Simulation summary

At the DFT-r2SCAN level, Au2Se (Pn-3m) shows a net moment of 0.00 μB per atom. Experimentally, unstrained HfC (Fm-3m) has a density of 12.7 g/cm³ (ceramic, 298 K). At the DFT-PBEsol level, B1 HfC (-1% biaxial strain parallel to (001)) shows a density of 13.15 g/cm³, a mean distance to the nearest neighbour of 2.280 Å, a shortest distance from C to its first shell of neighbours of 2.280 Å, a longest distance from C to its first shell of neighbours of 2.313 Å and a strain normal to the (001) plane of 0.402 %. At the DFT-HSE06 level, YBO3 (P212121) shows a calculated band gap of 6.98 eV. According to DFT-r2SCAN, GdTiO3 (Pnma) has a density of 7.16 g/cm³, an energy above competing phases of 2 meV/atom and a cohesive energy of 6.94 eV/atom. At the PBEsol+DMFT at 600 K, paramagnetic level, MnO(OH) (Pmn21) (double counting: following, kelvin: 600) shows a paramagnet's gap by DMFT of 1.8 eV, a paramagnet's largest lasting local moment along one axis by DMFT of 3.9 μB and a largest instantaneous local moment along one axis by DMFT of 3.99 μB. As measured, Lu (P63/mmc) has a volume of 29.69 Å³/atom (diffraction). According to DFT-r2SCAN, Lu (P63/mmc) has a volume of 29.0 Å³ per atom. At the r2SCAN+rVV10 level, LaAgCdP2 (P3m1) shows an energy of formation of -0.83 eV per atom. According to DFT-PBEsol, AlB2-type NbB2 (under 4 GPa pressure) has a volume of 9.0 Å³ per atom.